Crystal	Space group	Functional	Result	expt.
fluorite-type PtGa2	-	SevenNet-0 (machine-learned potential)	mean atomic volume 18.0 Å³/atom	volume = 17.21 Å³/atom (diffraction)
LaTh4N5 (lanthanum thorium nitride)	No. 87	r2SCAN+rVV10	net magnetization 0.00 Bohr magnetons per atom	-